Simulation summary

monoclinic LaY15O24 (lanthanum yttrium oxide) in C2, (001) slab, outermost layer YO2, subsurface O, from the bulk band edges
functional: r²SCAN
CBM depth below vacuum: 0.59 eV

rhombohedral intermetallic Y2Zr3Zn2 in R3m, (0001) slab, outermost layer half a plane of Zn, subsurface Y
functional: r²SCAN
E_vac − EF: 3.03 eV

Gd3NbO7 in C2221
functional: GGA-PBEsol
remark: signs depend on the cell's orientation
piezoelectric charge coefficient d14: -1.5 pC/N
piezoelectric charge coefficient d25: 0.9 pC/N
piezoelectric charge coefficient d36: -8.6 pC/N

cubic Ta4Fe7Ge6 (tantalum iron germanide) in Im-3m
functional: r²SCAN
largest magnetic moment from the spin density integrated over an atomic sphere: 2.19 μB

orthorhombic BaMgTe2 (barium magnesium telluride) in Pnma, F-on-Te substitution (F_Te), Wyckoff 4c, x = 0.13, y = 0.25, z = 0.75
functional: r²SCAN+rVV10 with HSE06 band edges
remark: further charges may be stable
transition level ε(1+/1-) measured from the VBM: 1.90 eV
transition level ε(1+/1-) measured down from the CBM: 0.05 eV

cubic Pd12AgB4 (palladium silver boride) in Im-3
functional: r²SCAN
shortest Pd–B bond length: 2.10 Å
shortest Pd–Ag bond length: 2.85 Å

orthorhombic Mg2PN3 in Cmc2_1, Si-on-N substitution (Si_N), 8b (0.14, 0.2, 0.55)
functional: DD-RSH-CAM
remark: further charges may be stable
transition level ε(0/1-) measured from the VBM: 3.11 eV
transition level ε(0/1-) measured down from the CBM: 2.91 eV

tetragonal intermetallic CaPd2Sn2 in I4/mmm
functional: HSE
N(E) within ~0.2 eV of EF: 0.421 states/eV per atom

trigonal MnNiTe2O8 in P-3m1, with the lattice vectors of MnNiSe2O8
functional: r²SCAN
magnetization M: 0.58 μ_B/atom

trigonal Ca2MgSe3 (calcium magnesium selenide) in P-3m1
functional: GGA-PBEsol
lowest q = 0 optical phonon frequency ν_opt (minus sign if imaginary): 91.09 cm⁻¹
mean electronic dielectric constant ε∞: 6.138
n∞ (orientational average): 2.478
birefringence Δn (ne − no): 0.005

rhombohedral ScInO3 (scandium indium oxide) in R-3, vacant O site (Va_O)
functional: HSE
remark: further charges may be stable
transition level ε(2+/1+) measured from the VBM: 2.84 eV
transition level ε(2+/1+) measured down from the CBM: 2.04 eV
transition level ε(1+/0) measured from the VBM: 2.87 eV
transition level ε(1+/0) measured down from the CBM: 2.01 eV

monoclinic C4HClN2S2 in P2_1/c, under an applied pressure of 0.5 GPa
functional: rVV10
calculated minimum direct energy gap: 1.478 eV

tetragonal ordered Cd0.5Zn0.5Se in P-4m2, (001) biaxial strain, ε = +2%
functional: DFT-LDA
calculated minimum direct energy gap: 0.714 eV
measured: unstrained Cd0.5Zn0.5Se (alloy, F-43m): band gap = 2.1 eV (experimental value quoted from Adachi's 2009 compilation)

tetragonal intermetallic Mg4RhAu3 in P4/mmm
functional: r²SCAN
unscreened Drude plasma energy: 6.58 eV
smallest principal value of unscreened ħω_p: 6.30 eV
plasmonic figure of merit −ε′/ε″ at 633 nm: 1.5
αs (opaque sample): 21 %
visible light transmission (VLT) through a 10 nm film: 26 %
hyperbolic bandwidth: 0.00 eV

GdTaO4 (001) (P2/c)/YScO3 (100) (Pnma) stack
functional: r²SCAN+rVV10 with HSE06 band edges
remark: 4f levels left out
VBO (GdTaO4 relative to YScO3): -0.772 eV
CBO (GdTaO4 relative to YScO3): -1.47 eV

orthorhombic Y2ReB6 (yttrium rhenium boride) in Pbam
functional: r²SCAN
C_abs/V of a small sphere in water (400–700 nm): 10 μm²/μm³
C_abs/V of a small sphere in water (700–1350 nm): 5.9 μm²/μm³

tetragonal Cu2MgSnSe4 (copper magnesium tin selenide) in P-42m
functional: r²SCAN
copper phonon band centre: 113 cm⁻¹
magnesium phonon band centre: 248 cm⁻¹
tin phonon band centre: 135 cm⁻¹
selenium phonon band centre: 148 cm⁻¹

InN in F-43m, -3% biaxial strain in the (110) plane
functional: SevenNet-l3i5 (machine-learned potential)
lowest q = 0 optical phonon frequency ν_opt (minus sign if imaginary): 440.0 cm⁻¹

MgZrNi in Cmcm
functional: r²SCAN
unscreened plasma frequency: 3.75 eV
rms band velocity at the Fermi level: 4.55 ×10⁵ m/s
product of electrical resistivity ρ and carrier mean free path λ: 16.6 ×10⁻¹⁶ Ω m²
smallest principal plasma frequency: 2.69 eV
maximum plasma frequency: 4.36 eV
electrical resistivity times electron mean free path (ρ·λ) for transport along the best axis: 12.8 ×10⁻¹⁶ Ω m²

tetragonal AgIn5S8 (silver indium sulfide) in P-42m
functional: r²SCAN+rVV10
energy offset between the first and second valence bands: 0.00 eV

chalcopyrite ZnSiAs2 in I-42d, holes
functional: HSE06 + spin-orbit coupling
Seebeck coefficient α for a doping density of 1e+18/cm³ at 600 K: 549 μV K⁻¹
Seebeck coefficient α for a doping density of 1e+19/cm³ at 600 K: 357 μV K⁻¹
Seebeck coefficient α for a doping density of 1e+20/cm³ at 600 K: 191 μV K⁻¹
Seebeck coefficient α for a doping density of 1e+21/cm³ at 600 K: 80 μV K⁻¹

cubic intermetallic Cu2AgIn in Fm-3m
functional: r²SCAN
unscreened plasma frequency: 8.96 eV
rms band velocity at the Fermi level: 13.5 ×10⁵ m/s
product of electrical resistivity ρ and carrier mean free path λ: 8.32 ×10⁻¹⁶ Ω m²

tetragonal intermetallic AgGa5Sn in P4/mmm
functional: r²SCAN
unscreened plasma frequency: 8.58 eV
rms band velocity at the Fermi level: 11.9 ×10⁵ m/s
product of electrical resistivity ρ and carrier mean free path λ: 8.36 ×10⁻¹⁶ Ω m²
smallest principal plasma frequency: 8.48 eV
maximum plasma frequency: 8.76 eV
electrical resistivity times electron mean free path (ρ·λ) for transport along the best axis: 7.99 ×10⁻¹⁶ Ω m²

tetragonal InSb2O4Br in P4/mmm
functional: GGA-PBEsol
remark: without LO-TO splitting
maximum zone-center phonon frequency (no LO-TO splitting): 546 cm⁻¹